Crystal	Space group	System	Functional	Remark	Result	measured
NaOH	P4mm	-	r2SCAN+D3	-	volume 10.3 Å³ per atom	NaOH (P21/m): volume = 10.98 Å³/atom (diffraction)
orthorhombic gold(III) sulfide(010)	No. 43	7.2 Å thin film	PBE	-	surface electron affinity 4.86 eV	-
orthorhombic hafnium disilicide	No. 63	in the TiSi2 lattice	PBEsol	-	density of states within about 0.2 eV of the Fermi level 0.181 states/eV per atom	-
Nb2BP	P63/mmc	-	r²SCAN	-	bulk modulus 213 GPa	-
rhombohedral metaboric acid	No. 146	-	r²SCAN	-	energy of formation -1.98 eV per atom	HBO2 (phase not stated): formation enthalpy = -794.25 kJ/mol (298.15 K)
trigonal Zr8Nb2Sb7	No. 162	-	PBEsol	-	lowest plasma frequency of any direction 2.17 eV; highest plasma frequency of any direction 2.25 eV; root-mean-square Fermi velocity 2.39 10⁵ m/s; resistivity times mean free path 28.1 10⁻¹⁶ Ω m²; resistivity times mean free path, along the best axis 28.0 10⁻¹⁶ Ω m²; resistivity times mean free path, along the worst axis 28.2 10⁻¹⁶ Ω m²	-
monoclinic Cr3O2Cl2	No. 12	-	r2SCAN+U+rVV10	-	computed least direct gap 1.81 eV	-
tetragonal Pr2AlSb4	No. 115	-	r2SCAN+rVV10	-	density 6.57 g/cm³; states at Fermi level 0.252 per eV per atom	-
orthorhombic MnCoB2	No. 31	-	r²SCAN	the magnetic order is undecided	largest atomic moment 2.23 μB; magnetisation 0.00 T; size of the spin polarisation at Fermi level 0.0 %; lead of parallel spins over the best other order -3 meV per magnetic atom	Co0.5Mn0.5B (alloy, Pnma): saturation moment per atom = 0.4245 μB (VSM)
CsCrCl3	C2/c	-	r2SCAN+U	-	density 3.36 g/cm³; energy above competing phases -24 meV/atom	-
orthorhombic AlCu	No. 59	-	r²SCAN	-	volume 13.2 Å³ per atom	AlCu (C2/m): volume = 14.03 Å³/atom (diffraction)
hexagonal CaBC	No. 187	wavelength: 633, thickness: 10	PBEsol	-	least plasma energy over polarisations 4.44 eV; reflectance at 633 nm 26 %; plasmonic quality −ε1/ε2 at 633 nm 0.00; lightness L* 53; redness a* 6; yellowness b* 2	-
cubic LiSn	No. 221	-	r2SCAN, for the best-conducting or the mean polarisation	-	energy of the lowest plasmon for the best-conducting or the mean polarisation 13.72 eV	-
SrEu(CO3)2	R-3	-	r2SCAN+rVV10	-	volume 14.1 Å³ per atom	-
PaO2Br	Cmcm	-	r²SCAN	-	electronic permittivity 4.33; lowest optical vibration at Γ 37 cm⁻¹; highest vibration at Γ, with the longitudinal shift 774 cm⁻¹; mean frequency of the polar vibrations 159 cm⁻¹	-
CsTlSn2Se6	P-31m	-	HSEsol	-	volume 34.1 Å³ per atom	-
rhombohedral BaSiH6	No. 166	-	time-dependent LDA	-	main peak of electron energy loss by TDDFT 21.1 eV	-
hexagonal Pd2BiTe	No. 187	-	r2SCAN+rVV10, for the best-conducting or the mean polarisation	-	energy of the lowest plasmon for the best-conducting or the mean polarisation 15.32 eV	-
cubic potassium hexafluoroniobate	No. 225	-	r²SCAN	-	computed band gap 6.28 eV	-
RbMgBr3	P4/mbm	-	r2SCAN+rVV10	-	density 3.94 g/cm³; energy above competing phases 18 meV/atom; cohesive energy 3.25 eV/atom	-
trigonal indium monotelluride	No. 164	-	r2SCAN+rVV10 with independent particles and HSE06's gap, where absorption reaches 1 per μm	-	photon energy at which absorption reaches 1 per μm 1.04 eV	-
monoclinic Yb2GeS4	No. 11	-	r²SCAN	-	volume 22.3 Å³ per atom	-
SrPt2	Fd-3m	-	SevenNet-0 (machine-learned potential)	-	volume 20.5 Å³ per atom	-
triclinic V7O15	No. 1	-	HSE06	-	net moment 0.14 μB per atom	-
orthorhombic LaAcNi4P4	No. 65	-	r²SCAN	-	shear modulus 45 GPa; Young's modulus 118 GPa	-
TlLuF6	R-3	-	r²SCAN	-	static permittivity 7.4	-
tetragonal HfTaC2	No. 129	2/2 SL	PBEsol	-	energy of formation -0.85 eV per atom	-
CdCN2	R-3m	-	LDA	doubtful	hole mass (harmonic mean over directions) 0.770 m_e	-
MgNb4Sn2Si	I4/mcm	-	r²SCAN	-	density 7.54 g/cm³; energy above competing phases 67 meV/atom; cohesive energy 5.16 eV/atom; states at Fermi level 0.56 per eV per atom	-
trigonal Li2AgCl3	No. 164	-	r²SCAN	-	energy of formation -1.58 eV per atom	-
rhombohedral boron nitride	No. 160	-	HSE06	-	computed band gap 5.34 eV	BN (h-BN, P63/mmc): band gap = 5.9 eV (approximate)
orthorhombic TlCuMn2Te4	No. 74	-	r2SCAN+rVV10	-	largest atomic moment 4.33 μB; magnetisation 0.44 T; size of the spin polarisation at Fermi level 62 %; lead of parallel spins over the best other order 5 meV per magnetic atom	-